First-principles data

C8H7NS2 (space group P21, monoclinic) | rVV10 | calculated min. direct gap 1.160 eV
C2F4 (space group P21/c) | revTPSS | calculated min. direct gap 5.288 eV
ordered In0.375Ga0.5Al0.125Sb (space group Pm, monoclinic) | hybrid DFT (HSE06) | calculated min. direct gap 0.182 eV
ordered Mg0.5Zn0.5WO4 (space group P2, monoclinic) | GW (G0W0@PBE) | calculated min. direct gap 4.748 eV
Ag2CdGeS4 (space group I-42m, tetragonal), -2% strain applied along the [100] axis | B3LYP | calculated min. direct gap 1.929 eV [observed: unstrained Ag2CdGeS4 (orthorhombic, Pna2_1, Pna21): band gap 2.32 eV]
BaS2 (space group Immm, orthorhombic) | DD-PBE0 | calculated min. direct gap 2.967 eV
GaNbO4 (space group I41md, tetragonal), (110) surface, film thickness 4.6 Å | vdW-DF3-opt2 | calculated min. direct gap 3.385 eV
rock-salt InN, under biaxial strain of -1.6% in the (110) plane | hybrid DFT (HSE06) | calculated min. direct gap 2.016 eV | strain energy per atom 8.206 meV atom⁻¹ | ⟨σ_∥⟩ (tension positive) -6.710 GPa [observed: unstrained InN (P63mc): band gap 0.72 eV]
dimorphite (As4S3) | DD-r2SCANH (remark: doubtful: the cell may not be fully relaxed) | calculated min. direct gap 3.540 eV
AgInP2Se5S (space group P1) | RS-DDH | calculated min. direct gap 2.017 eV
B2S2O9 (space group C2) | r2SCANh | calculated min. direct gap 9.191 eV
LiSrSb (space group P4/nmm) | DD-r2SCANH | calculated min. direct gap 1.448 eV
ordered Mg0.5Zn0.5S (space group Pmc21, orthorhombic), -3.6% strain along [010], no Poisson relaxation | M05-2X | calculated min. direct gap 6.149 eV
In2Si2S3O3 (space group P1, triclinic) | hybrid DFT (HSE06) | calculated min. direct gap 2.840 eV
ZnScAlSe2Te2 (space group C2, monoclinic) | PBE0-1/3 | calculated min. direct gap 3.221 eV
CaAu2GeS2Se2 (space group C2, monoclinic), under biaxial strain of -2.4% in the (100) plane | TASK | calculated min. direct gap 2.394 eV
Li2TlSbBr6 (space group R-3) | DFT-LDA | calculated min. direct gap 2.094 eV
Ca3GeO (space group Imma) | hybrid DFT (HSE06) | calculated min. direct gap 0.616 eV [observed: optical gap 0.8 eV (from a Tauc plot for a direct gap, at room temperature, by diffuse reflectance, on a pressed powder)]
tellurite (TeO2), under 4 GPa pressure | HSE06+D3 | calculated min. direct gap 3.238 eV [observed: TeO2 (Pbca) at ambient pressure: optical gap 3.7 eV (optical absorption)]
RbHgAuS2 (space group Cmme, orthorhombic) | r2SCAN+SOC | calculated min. direct gap 2.023 eV
hexagonal Na3Sb | DFT (PBEsol) | calculated min. direct gap 0.432 eV [observed: band gap 1.1 eV (hexagonal, n-type photocathode)]
Rb2PdF6 (space group Fm-3m) | sX-LDA | calculated min. direct gap 5.263 eV
C8H10ClNO (space group P-1, triclinic) | evGW@r2SCAN | calculated min. direct gap 6.245 eV
ordered GaSbTe2.5Se0.5 (space group Cm, monoclinic) | rMGGAC | calculated min. direct gap 1.294 eV
ordered Rb0.5K0.5Cu2Cl2I (space group Pm, monoclinic), under biaxial strain of +3% in the (100) plane | DFT (PBEsol) | calculated min. direct gap 2.001 eV
CsIF (space group I4/mmm, tetragonal), (110) surface, film thickness 9.3 Å | hybrid DFT (HSE06) | calculated min. direct gap 3.368 eV
Mg2CdZnSe4 (space group R3m), on the lattice of Mg2CdZnS4 | hybrid DFT (HSE06) | calculated min. direct gap 2.702 eV
SrZnTeO5 (space group C2/c) | DFT (r2SCAN) | calculated min. direct gap 2.498 eV
Pb5ZnS5Te (space group Cm, monoclinic) | MS1 | calculated min. direct gap 1.135 eV
GaAl3N3P (space group Amm2, orthorhombic), -1% strain applied along the [010] axis | r2SCANh | calculated min. direct gap 0.522 eV
BaNaAuF6 (space group C2, monoclinic) | HSE03 | calculated min. direct gap 3.727 eV
BeZnSnSiP4 (space group I-4, tetragonal) | PBEsol+D3(BJ) | calculated min. direct gap 1.359 eV